Pb(SeO3)2 (P21/c), electrons
functional: r2SCAN + SOC
600 K Seebeck coefficient when doped to 1e+18 carriers per cubic centimeter: -623 μV/K
600 K Seebeck coefficient when doped to 1e+19 carriers per cubic centimeter: -426 μV/K
600 K Seebeck coefficient when doped to 1e+20 carriers per cubic centimeter: -234 μV/K
600 K Seebeck coefficient when doped to 1e+21 carriers per cubic centimeter: -79 μV/K

Ni2Al (Cmc21), at 10 GPa
functional: EAM (force field)
remark: without LO-TO splitting
top zone-centre optical mode: 412 1/cm

BaIr2Zn5 (Immm, No. 71)
functional: r²SCAN
avg. Bader charge (Ba): 1.31 e
avg. Bader charge (Ir): -1.31 e
avg. Bader charge (Zn): 0.26 e

Hg3TeS2F6 (P-3m1, No. 164)
functional: r2SCAN+rVV10 shifted to the HSE06 gap
ordinary refractive index at 589 nm: 2.42
n_c(589 nm): 1.94

Y2CuAu3Ga4 (P-4m2, No. 115)
functional: r²SCAN
D(E_F): 0.42 per eV per atom

ZrSnO4 (I-4m2, No. 119), +2.4% biaxial strain in the (001) plane, other dimensions held
functional: r²SCAN
energy difference ΔE with respect to the unstrained lattice: 18.75 meV atom⁻¹
average in-plane stress (tensile positive): 8.716 GPa

Cs2Ti9Pb5Bi6 (R-3m)
functional: r2SCAN+rVV10
crystal density: 8.36 g/cm3
decomposition energy ΔE_d (compound minus competing phases): 11 meV atom⁻¹
E_coh: 3.78 eV atom⁻¹
total DOS at the Fermi energy: 0.51 per eV per atom

rubidium uranate (I4/mmm, No. 139)
functional: r²SCAN
Pugh ratio (K/G): 2.19
longitudinal sound velocity: 4.00 km/s
transverse sound velocity: 2.13 km/s
mean acoustic wave velocity: 2.38 km/s
T_Debye: 266 K
κ_min: 0.65 W/(m·K)

Sc2IrSi2 (C2/m, No. 12)
functional: r²SCAN
unscreened free-carrier plasma energy ħω_p: 2.65 eV
unscreened plasma energy (minimum over polarisation directions): 2.19 eV
position of the lowest plasmon resonance: 18.25 eV
solar absorptance of an opaque sample: 51 %
visible transmittance T_vis at a film thickness of 10 nm: 28 %
width of the photon-energy range with hyperbolic dispersion: 0.00 eV

ZnS (R3m)
functional: r²SCAN
crystal density: 4.13 g/cm3
decomposition energy ΔE_d (compound minus competing phases): -599 meV atom⁻¹
E_coh: 3.19 eV atom⁻¹
measured: ZnS (wurtzite, P63mc): density 4.03 g/cm³; ZnS (zincblende, F-43m): cohesive energy 3.11 eV per atom

Mg3PtO2(BO3)2 (C2/m, No. 12)
functional: r²SCAN
cohesive energy including spin-orbit coupling: 5.69 eV atom⁻¹

Li2FeBr4(010) slab (Cmmm, No. 65), half a plane of FeBr2 termination above Br
functional: r2SCAN+U
magnetization integrated within the sphere around each topmost Fe atom: 3.61 μ_B

Nb2CuSn (P4/mmm)
functional: r²SCAN
450 nm reflectance: 50 %
550 nm reflectance: 50 %
633 nm reflectance: 51 %
650 nm reflectance: 52 %

CuGePSe (R3m, No. 160)
functional: r²SCAN
calculated bandgap energy: 0.00 eV

Sr5Sb3 (P6_3/mcm, No. 193)
functional: r²SCAN
average volume per atom: 36.9 Å^3/atom
measured: Sr5Sb3 (Pnma): volume 36.32 Å³/atom (130 K, diffraction)

PtAuSe4 (C2/m, No. 12)
functional: r2SCAN+rVV10
absorption cross section per particle volume (C_abs/V) for a small sphere immersed in water, 400 to 700 nm: 16 μm²/μm³
absorption cross section per particle volume (C_abs/V) for a small sphere immersed in water, 700 to 1350 nm: 3.4 μm²/μm³

Rb2Cd2Be3F12 (P2_13, No. 198)
functional: r²SCAN
distance to the convex hull: 7 meV atom⁻¹
E_coh: 4.46 eV atom⁻¹
crystal density: 3.85 g/cm3

RaSr2P2 (P-3m1, No. 164)
functional: r2SCAN+rVV10
Ra-site V_zz: 1.00 ×10²¹ V/m²
EFG asymmetry (Ra): 0.00
Sr-site V_zz: 4.21 ×10²¹ V/m²
EFG asymmetry (Sr): 0.00
magnitude of the Sr quadrupole coupling constant: 31.0 MHz
highest Sr NQR frequency: 5.17 MHz

CsLi2(OH)3 (P21/m)
functional: r²SCAN
electron polaron coupling constant α: 3.46
polaron binding energy for electrons: 166 meV
polaron-renormalized electron effective mass: 1.1 mₑ
hole Fröhlich coupling constant: 10.1
average ħω_LO: 46 meV

VMnIrAl (F-43m, No. 216)
functional: r²SCAN
CIE 1976 lightness: 84
CIELAB a*: -1
b* coordinate in CIELAB colour space: 3
chroma C*: 3

NaCuTe (P4/nmm, No. 129)
functional: r²SCAN
distance to the convex hull: 34 meV atom⁻¹
E_coh: 3.00 eV atom⁻¹
crystal density: 5.26 g/cm3
formation energy with SOC: -0.576 eV atom⁻¹

CaLaPdGa (F-43m)
functional: r²SCAN
interband part of Im ε(ω) at a photon energy of 0.5 eV: 55
interband part of Im ε(ω) at a photon energy of 0.75 eV: 18
interband part of Im ε(ω) at a photon energy of 1 eV: 14
interband part of Im ε(ω) at a photon energy of 1.25 eV: 11
interband part of Im ε(ω) at a photon energy of 1.5 eV: 9.7
interband part of Im ε(ω) at a photon energy of 2 eV: 13

germanium tetrafluoride (C2/c, No. 15), +2% biaxial strain in the (010) plane
functional: vdW-DF-cx
CBM effective mass: 1.01 mₑ

PtSnS3 (Pnma, No. 62)
functional: HSE
calculated direct gap E_g^dir: 0.65 eV
calculated band gap with SOC: 0.35 eV
calculated SOC-corrected minimum direct gap: 0.67 eV